Computed values

According to r²SCAN, La2AlSi2 (No. 55) has an unscreened Drude ħω_p of 2.58 eV, a lowest principal unscreened plasma frequency of 2.28 eV, a lowest plasmon energy ħω_pl of 13.85 eV, a solar absorptance at zero transmittance of 45 %, a T_lum (film thickness 10 nm) of 21 % and a width of the energy range where the principal components of Re ε differ in sign of 0.00 eV. At the r²SCAN level, Mo2Mn21C6 (No. 225) shows an electric field gradient V_zz at Mo of 0.60 ×10²¹ V/m², a Mo-site field-gradient asymmetry parameter of 0.69, an abs(C_Q) for Mo of 0.319 MHz, a highest NQR transition frequency for Mo of 0.089 MHz, an electric field gradient V_zz at C of 0.59 ×10²¹ V/m² and a C-site field-gradient asymmetry parameter of 0.03. According to HSE06 + spin-orbit coupling, electrons in Hg3S2F2 (I213) has a peak relaxation-time-normalized power factor at 300 K of 2.4 ×10¹⁰ W/(m K² s), a peak relaxation-time-normalized power factor at 600 K of 6.6 ×10¹⁰ W/(m K² s) and a peak relaxation-time-normalized power factor at 900 K of 12 ×10¹⁰ W/(m K² s). According to r2SCAN with HSE06 band edges, ZrO2 covered by crystalline TaWN2 (remark: a learned potential made the glass; doubtful) has a Schottky barrier height for holes of 3.584 eV. At the r²SCAN level, CrNi2Ir (P3121) shows a mass per unit volume of 12.50 g/cm^3, a ΔE vs. competing phases of 42 meV atom⁻¹, an atomization energy per atom of 5.06 eV atom⁻¹ and an electronic density of states at the Fermi level N(E_F) of 0.95 per eV per atom. At the r2SCAN+rVV10 level, P63/mmc Ti2AlN(0001) on P63/mmc Ti2GaN(0001) shows an interface separation energy of 5.40 J m⁻², a shortest film–substrate distance of 2.75 Å and a work function difference (Ti2AlN minus Ti2GaN) of 0.674 eV. According to HSE06, K2TlWBr8 (P-1) has a calculated direct gap E_g^dir of 0.78 eV. According to r²SCAN, Li2Ba2PuO6 (No. 166) has a magnetization M of 0.00 μ_B/atom. At the r²SCAN level, BaO3 (No. 41) shows a strongest infrared line wavenumber of 725 cm⁻¹, an integrated IR intensity (strongest peak) of 168 km/mol, a total infrared intensity of 840 km/mol and a highest LO frequency of the IR-active modes of 916 cm⁻¹. At the r²SCAN level, Zn2PdF6 (No. 162) shows a F_vib including zero-point energy at 50 K of 47 meV atom⁻¹, a F_vib including zero-point energy at 100 K of 44 meV atom⁻¹, a F_vib including zero-point energy at 200 K of 32 meV atom⁻¹, a F_vib including zero-point energy at 298 K of 10 meV atom⁻¹, a F_vib including zero-point energy at 600 K of -96 meV atom⁻¹ and a F_vib including zero-point energy at 1000 K of -296 meV atom⁻¹. At the r²SCAN level, Ba2Pd4InAs3 (P-4m2) shows a width of the energy range where the principal components of Re ε differ in sign of 0.00 eV and a mean imaginary dielectric constant ε₂ due to interband transitions at wavelengths of 800 to 2500 nm of 30. According to HSE06, InSbSe (No. 156) has a calculated band gap of 0.36 eV. According to PBEsol, Sc3PS2 (No. 12) has an electronic density of states near the Fermi level (within about 0.4 eV) of 0.424 states/eV per atom and a maximum zone-centre vibrational frequency of the computational cell of 354.3 cm⁻¹. At the r²SCAN level, low-temperature LiGaSi2O6 clinopyroxene shows an average volume per atom of 10.1 Å³ per atom. Experiment gives it a volume of 10.04 Å³/atom (150 K, diffraction). According to r2SCAN+rVV10, Hg2Ta3Se6 (No. 160) has a mass per unit volume of 9.26 g/cm^3, a ΔE vs. competing phases of 10 meV atom⁻¹, an atomization energy per atom of 4.64 eV atom⁻¹ and an electronic density of states at the Fermi level N(E_F) of 0.45 per eV per atom. At the r²SCAN level, Sc3MgGa2 (No. 164) shows a C_abs/V of a small sphere in water (400–700 nm) of 15 μm²/μm³ and a C_abs/V of a small sphere in water (700–1350 nm) of 3.6 μm²/μm³. According to PBEsol+D3(BJ), AuCu2SbS4 (No. 121) (uniaxially strained by -1% along [001]) has a calculated band gap of 0.00 eV. According to r2SCAN with HSE06 band edges, As at the Ga position in indium gallium zinc oxide (ZnInGaO4) (No. 160) (in the growth regime where the defect forms most readily) has a formation energy at the VBM for charge state +2 of -3.09 eV. According to r²SCAN, Y3RhSe2 (No. 71) has a modulus of rigidity (G) of 38.6 GPa, an elastic modulus (E) of 99.1 GPa, a Poisson's coefficient ν of 0.28, a mass per unit volume of 6.03 g/cm^3, an incompressibility K of 76.0 GPa and a universal anisotropic index of 0.29. According to r2SCAN with HSE06 band edges, K vacancy in K2TiO3 (Cmcm) (in the growth that favours it most) (remark: further charges may be stable) has a defect formation enthalpy with the Fermi energy at midgap of -0.09 eV. At the r²SCAN level, zinc hexafluorosilicate (ZnSiF6) (No. 148) shows an average volume per atom of 11.0 Å³ per atom. According to r²SCAN, CeCdSn2 (P4/mmm) has a CIE 1976 lightness of 84, a yellowness (b*) of 5 and a CIE 1976 a,b chroma of 5. At the r2SCAN+rVV10 level, Rb2PaSnTe4 (No. 10) shows an average volume per atom of 38.2 Å³ per atom. According to r²SCAN, Co5Al6 (No. 71) (remark: the magnetic order is undecided) has a highest magnetic moment on any atom of 0.52 μB, a magnetic polarization J of 0.00 T, an abs((N_↑ − N_↓)/(N_↑ + N_↓)) at E_F of 0.00 % and an energy gain of the FM state over the most stable alternative spin configuration of -3 meV per magnetic atom. According to r2SCAN+rVV10, C11H11CdNO5 (No. 2) has an electron effective mass along c of 12 m_e. According to r²SCAN, Ca4Ta6O19 (No. 197) (remark: signs depend on the cell's orientation) has a bare electronic contribution to r41 of 0.49 pm/V. According to DD-r2SCANH, tungsten dinitride (WN2) (No. 227) (biaxial ε_∥ = +2.4%, (001) plane) has a calculated band gap of 1.16 eV. At the r²SCAN level, ZrNi15Sn4 (No. 123) shows a modulus of rigidity (G) of 85.7 GPa, an elastic modulus (E) of 223 GPa, a Poisson's coefficient ν of 0.30, a mass per unit volume of 9.54 g/cm^3, an incompressibility K of 187 GPa and a universal anisotropic index of 0.45. According to r²SCAN, W2Fe21P6 (Fm-3m) has an average volume per atom of 11.6 Å³ per atom. At the r2SCAN+U level, Cr3BO6 (No. 62) shows a calculated band gap of 2.70 eV. According to r²SCAN, ZrVGa2 (No. 62) has an abs(C_Q) for V of 2.99 MHz and a highest NQR transition frequency for V of 0.613 MHz. At the r²SCAN level, Sr2AuIn2 (No. 12) shows a bulk modulus K of 41 GPa.